At the HSE06@PBE level, AlIn2P2Sb in I-4m2 (cell parameters taken from Ga2AlP2Sb) shows a computed minimum direct band gap of 1.396 eV.
According to revPBE, CsBrF6 in R-3 has a computed minimum direct band gap of 4.071 eV.
At the DFT (PBEsol) level, matlockite PbFCl in P4/nmm shows a computed minimum direct band gap of 3.306 eV. When it is measured, the band gap is 5.2 eV (single crystal, reflection spectroscopy).
At the HSE06@PBE level, GeZrO4 in Cmmm shows a computed minimum direct band gap of 3.067 eV.
According to DFT (r2SCAN), O3-RhNaO2 has a computed minimum direct band gap of 1.849 eV. As measured, it has a band gap of 1.8 eV (298 K, UV-vis diffuse reflectance).
According to DFT (PBEsol), rock-salt NaCl in Fm-3m has a computed minimum direct band gap of 5.019 eV. Experimentally, NaCl (Fm-3m) has a band gap of 8.77 eV (direct).
At the hybrid DFT (HSE06) level, ScPO4 in I4_1/amd (cell parameters taken from YPO4) shows a computed minimum direct band gap of 6.231 eV.
According to GW (G0W0 from PBE), KBr in Fm-3m (on the lattice of RbBr) has a computed minimum direct band gap of 6.823 eV. Measurements on unstrained KBr (Fm-3m) find a band gap of 7.6 eV.
At the hybrid DFT (HSE06) level, K2Sb2Al2O7 in P-3m1 shows a computed minimum direct band gap of 4.750 eV.
At the hybrid DFT (HSE06) level, the (110) face of zinc-blende AlAs (film thickness 4.1 Å) shows a computed minimum direct band gap of 2.898 eV. In experiments on bulk AlAs (zincblende, F-43m), the smallest direct gap is 2.95 eV (300 K).
According to DFT (r2SCAN), Zr3SiO8 in Cmmm has a computed minimum direct band gap of 3.043 eV.
At the revPBE level, w-BN in P6_3mc ([11-20], [0001] shear strain component = +0.75%) shows a computed minimum direct band gap of 8.317 eV. When BN (hexagonal layered, P63/mmc) is measured, the smallest direct gap is 6.36 eV (film, 300 K, photocurrent excitation spectroscopy).
At the DFT (PBE) level, antifluorite Li2Se in Fm-3m shows a computed minimum direct band gap of 3.502 eV.
According to PBE0, Ge3TiO8 in P-43m has a computed minimum direct band gap of 3.003 eV.
At the DFT-LDA level, 4H-SnSe2 (remark: doubtful: the gap is so narrow that the bands may be crossed or inverted) shows a computed minimum direct band gap of 0.376 eV. Experimentally, SnSe2 (CdI2 type (C6), P-3m1) has a smallest direct gap of 1.62 eV (direct transition, optical absorption).
According to PBE0@PBE, SiGe in R-3m (biaxially strained by -0.5% in the (11-20) plane) has a computed minimum direct band gap of 2.077 eV.
According to LAK, Zn2SSe in P-4m2 (biaxially strained by +1% in the (001) plane) has a computed minimum direct band gap of 2.421 eV.
According to DFT (PBE), Cd2CaAs2 in P-3m1 has a computed minimum direct band gap of 0.344 eV.
At the optB88-vdW level, Al2ScN3 in I-4m2 (under uniaxial strain of -1% in the [110] direction) shows a computed minimum direct band gap of 2.539 eV.
According to hybrid DFT (HSE06), YScInN3 in P3m1 (+3% biaxial strain in the (0001) plane) has a computed minimum direct band gap of 2.964 eV.
According to DFT-LDA, cubic K2SnBr6 in Fm-3m has a computed minimum direct band gap of 0.814 eV.
At the HSE06@PBE level, elpasolite LaLiCs2Cl6 (remark: doubtful: the result may have an error that comes from the set-up or the analysis) shows a computed minimum direct band gap of 8.268 eV.
According to GLLB-SC, AlCaSiH in P3m1 (-3% biaxial strain in (0001), no Poisson relaxation) has a computed minimum direct band gap of 1.999 eV.
At the DFT (PBE) level, HfSiC2 in R3m shows a computed minimum direct band gap of 1.266 eV.